DFT results

compound & space group & case & measured & functional & result \\
\hline
Mn2NaF7 & C2/c & - & - & DFT-PBE & density 2.93 g/cm^3; formation energy with respect to competing phases 25 meV/atom; cohesive energy 4.22 eV/atom; N(E_F) 0.02 per eV per atom \\
MnThAsN & P4/nmm & - & - & r2SCAN+rVV10 & density 8.34 g/cm^3; formation energy with respect to competing phases -158 meV/atom; cohesive energy 5.87 eV/atom \\
MnLi2Si & P4/nmm & - & - & DFT-r2SCAN & formation energy per atom -0.31 eV/atom \\
MoW2S3Se3 & Cm & - & - & GLLB-SC & calculated minimum direct energy gap 1.941 eV \\
WCr & Pm-3m & - & - & DFT-PBEsol & volume per atom 13.4 Å^3/atom \\
zinc-blende aluminum arsenide & F-43m & - & volume 22.67 Å³/atom (diffraction) & MACE-MPA-0 (machine-learned potential) & volume per atom 23.4 Å^3/atom \\
rock-salt NaBr & Fm-3m & at 1 GPa & NaBr (NaCl structure, Fm-3m) at ambient pressure: a = 5.94 Å (x-ray diffraction); NaBr (cubic, Fm-3m) at ambient pressure: density 3.203 g/cm³ (298 K) & DFT-PBEsol & lattice parameter a 5.835 Å; density 3.441 g/cm^3; average nearest-neighbor distance 2.917 Å; shortest Br–neighbor distance in the first coordination shell 2.917 Å; longest Br–neighbour distance in the first coordination sphere 2.917 Å; ΔV/V_0 -4.043 % \\
GaPdLu & Pnma & - & - & DFT-r2SCAN & density 10.44 g/cm^3; formation energy with respect to competing phases -51 meV/atom; cohesive energy 4.67 eV/atom; N(E_F) 0.50 per eV per atom \\
YLaSiCl & P3m1 & face: (0 0 1) & - & PBE, with faces that a learned potential relaxed and DFT didn't & E_form of a 5 nm particle from MLFF-relaxed slabs not re-relaxed in DFT -0.958 eV/atom \\
PdSiGe & I-4m2 & - & - & rVV10 & formation energy per atom 0.11 eV/atom \\
PbCdO2 & - & ultrathin sheet, in-plane ε_xx = ε_yy = -2% & - & rev-vdW-DF2 & electron band mass 0.95 mₑ \\
V3K3O8 & P-3m1 & - & - & r2SCAN+U & density 3.25 g/cm^3; formation energy with respect to competing phases -18 meV/atom \\
Al3AsSb2 & P3m1 & -1.5% uniaxial strain along [0001] & - & DFT-PBEsol & directionally averaged hole effective mass (harmonic mean) 0.191 mₑ; strain-induced change in total energy 1.936 meV/atom; σ (uniaxial, tension positive) -1.489 GPa \\
CdMgS2 & P-4m2 & (001) in-plane biaxial strain of +1% & - & HSE06@PBE & calculated electronic band gap 3.11 eV \\
γ′-trinickel aluminide & - & - & ordered moment 0.075 μB (cubic Cu3Au type (L1_2), for Ni, magnetisation), saturation moment per atom 0.0575 μB (L12) & BEEF-vdW & highest magnetic moment on any atom 0.29 μB; magnetization 0.19 T; absolute spin polarisation at the Fermi level 67 %; FM stabilisation energy against the most favourable competing order 10 meV per magnetic atom \\
Co3O5Cl & P31m & - & - & r2SCAN+rVV10 & highest magnetic moment on any atom 0.69 μB; magnetization 0.00 T; FM stabilisation energy against the most favourable competing order -12 meV per magnetic atom \\
AgPdBa2 & Fm-3m & - & - & r2SCAN+rVV10 & formation energy per atom -0.37 eV/atom \\
zinc-blende aluminum phosphide & F-43m & ε_[001] = -2%, uniaxial & - & DFT-PBE & volume per atom 20.8 Å^3/atom \\
BiPtHf & F-43m & - & - & DFT-PBE & total magnetic moment per atom 0.00 μB/atom \\
germanium & - & ultrathin sheet & - & DFT-PBEsol & lowest q = 0 optical phonon frequency ν_opt (minus sign if imaginary) -132.6 cm-1 \\
Sn3Rh9Lu3Si2 & P-62m & - & - & DFT-r2SCAN & density 11.02 g/cm^3; formation energy with respect to competing phases -36 meV/atom; cohesive energy 5.71 eV/atom; N(E_F) 0.19 per eV per atom \\
Mo3NaSe3 & P63/m & (0001) face, t_film = 9.0 Å & - & PET-OMAD-S (machine-learned potential) & surface energy γ 1.02 J m⁻² \\
Hf2Zr2CN3 & Cmmm & - & - & DFT-r2SCAN & volume per atom 12.1 Å^3/atom \\
Sr3Ag4Te & R-3m & - & - & r2SCAN+rVV10 & net transport spin polarization along the majority-spin direction 0.0 %; rms Fermi velocity 6.58 10⁵ m/s; minimum plasma frequency over all directions 0.54 eV; ρ_0λ 26.6 10⁻¹⁶ Ω m²; resistivity times electron mean free path along the axis where the product is smallest 17.9 10⁻¹⁶ Ω m²; highest ρλ among the transport axes 734.1 10⁻¹⁶ Ω m² \\